Formula, Symmetry, System, Theory, Remark, Result, experiment
cubic perovskite YRh₃B, -, -, r2SCAN, -, bulk modulus K 194 GPa, -
Li2Y2PaS6, C2/m, -, r2SCAN, -, net magnetic moment μ 0.09 μB per atom, -
"non-crystalline AlSiBON (27.1 at.% Al, 10.6 at.% Si, 4.7 at.% B, 35.2 at.% O and 22.5 at.% N)", -, -, r2SCAN+rVV10, a learned potential made the glass, average Born dynamical charge of aluminum 2.73 e; average Born dynamical charge of boron 2.04 e; average Born dynamical charge of nitrogen -2.21 e; average Born dynamical charge of oxygen -1.89 e; average Born dynamical charge of silicon 3.10 e, -
Na₃PdBr₆, #148, -, r2SCAN+rVV10, -, saturation magnetisation μ_0M_s 0.042 T; spin polarisation at the Fermi level 98 %, -
Sr₂TiPt₄Ga₃, #115, -, r2SCAN, -, modulus of the Ti atomic spin moment with SO coupling 0.19 μ_B, -
2H-SiC, #186, "W_Si, 1 in 36", r2SCAN+D3(BJ)-ATM, -, calculated maximum gap around the Fermi energy 1.249 eV; calculated highest occupied to lowest unoccupied eigenvalue gap 0.758 eV, "undoped SiC (2H, P63mc): band gap = 3.2 eV"
Pr₂SiO₄(CN₂), #2, -, r2SCANh, 4f levels left out, calculated minimum direct energy gap 5.05 eV; calculated E_g (with SOC) 5.00 eV, -
VP₂O₇, #2, -, r2SCAN+U, -, cell volume per atom 12.6 Å3/atom, "volume = 13.61 Å³/atom (293 K, diffraction)"
Sc₂O₃, #148, on the lattice of In2O3, DD-r2SCANH, -, calculated electronic band gap 6.64 eV, unstrained Sc2O3 (Ia-3): band gap = 6.0 eV (approximate)
Sc2AgAu, P4/mmm, -, r2SCAN, -, absorption cross section per unit volume of a small sphere in water from 400 to 700 nm 27 μm²/μm³; absorption cross section per unit volume of a small sphere in water from 700 to 1350 nm 10 μm²/μm³, -
hexagonal YInO₃, #185, holes, r2SCAN + spin-orbit coupling, -, (S²σ/τ)_max at T = 300 K 27 ×10¹⁰ W/(m K² s), -
ScTaMn4, R3m, -, r2SCAN, -, calculated electronic band gap 0.00 eV, -
Pd2Pt6Al, P42/mnm, -, r2SCAN, -, N(E_F) with SOC 1.01 per eV per atom, -
MgWO4, I41/amd, -, r2SCAN, -, atomization energy per atom with SOC 5.96 eV/atom, -
BaZn(SeO3)2, P21/c, -, r2SCAN shifted to the HSE06 gap, -, "E_onset (direct absorption, α = 1/μm) 5.80 eV; calculated absorption threshold measured from the band-gap energy 0.07 eV; E_onset (direct absorption, α = 10/μm) 5.87 eV; absorption coefficient at 589 nm from direct transitions 0.00 per μm; ideal solar cell efficiency for a 0.5 μm thick absorber with direct absorption only 0.0 %", -
LaNi₃PdGa, #10, -, r2SCAN, "metallic, and in good metals electrons carry most of the heat", bulk/shear modulus ratio 2.44; longitudinal acoustic velocity 4.89 km/s; transverse wave speed c_T 2.52 km/s; mean acoustic wave velocity 2.82 km/s; Debye temperature T_D 336 K; lower limit of lattice thermal conductivity 0.89 W/(m K), -
Ga8As7N, F-43m, -, r2SCAN, -, Ga–N nearest-neighbor distance 2.12 Å; Ga–As nearest-neighbor distance 2.39 Å, -
Sm-211 (BaSm₂CuO₅), -, -, PBE, -, E_f -2.60 eV/atom, -
Cu6Zn, R-3, -, r2SCAN, -, interband contribution to ε_2 at 3 eV 5.0; interband contribution to ε_2 at 5 eV 7.7, -
ZnPtO₃, #148, at 600 K, r2SCAN, -, lattice thermal conductivity κ_L in the a direction 6.5 W/(m K); LTC along the b-axis 6.5 W/(m K); lattice part of the thermal conductivity along c 3.6 W/(m K), -
Sc₄IrZn₂Ga, #166, -, r2SCAN, -, calculated electronic band gap 0.00 eV, -
Cd₂Ge₂As₃P, #5, -, HSE06, -, calculated electronic band gap 0.74 eV, -
Pd₉In₂Sn, #123, -, r2SCAN, -, N(E_F) with SOC 0.66 per eV per atom, -
CsOsC₃O₃Cl₃, #14, -, r2SCAN, -, per-atom electron population of the occupied O(2p) states 4.4; barycentre of the filled part of the O 2p band referenced to the valence band edge E_v -5.76 eV; per-atom electron population of the occupied Cl(3p) states 5.6; barycentre of the filled part of the Cl 3p band referenced to the valence band edge E_v -1.20 eV, -
TlP₁₅, #2, -, r2SCAN+rVV10, -, mean Bader charge on thallium atoms 0.56 e; mean Bader charge on phosphorus atoms -0.04 e, -
C₂H₇N₃S₂, #2, at 2 GPa, DD-r2SCANH, -, calculated direct band gap 3.155 eV, -
Hg3BeS4, I-42m, -, r2SCAN, -, position of the strongest Raman peak 57 cm⁻¹; percent area of the most intense Raman band 32; scattering efficiency of the strongest Raman line 4200 ×10⁻⁹ per cm per sr; total Raman efficiency S_tot 13000 ×10⁻⁹ per cm per sr; Tr(ε_∞)/3 7.93, -
tetragonal AgAlSe₂ (101)/orthorhombic BaTiO₃ (010), -, -, r2SCAN+rVV10, -, interface separation energy 1.23 J m⁻²; shortest interatomic distance across the interface 1.77 Å; potential step due to the interface dipole 1.95 eV, -
ferroelectric LiNbO₃, #161, -, r2SCAN, -, ε(0) 34.2, "static permittivity = 28 (single crystal, 298 K, component along modulating field)"
MgNiPt2, I4/mmm, -, r2SCAN + spin-orbit coupling, -, orbital magnetic moment of nickel with spins along c 0.069 μ_B; m_L(Pt) with spins along the a direction 0.055 μ_B, -
YSeF, #187, -, r2SCAN, -, shear elastic modulus 49.6 GPa; modulus of elasticity 128 GPa; Poisson's ratio 0.29; density 5.66 g/cm^3; K 98.2 GPa; universal anisotropy index A^U 0.29, -
CrNi₃, #47, -, PBEsol+SOC, doubtful, net magnetic moment μ 0.10 μB per atom, -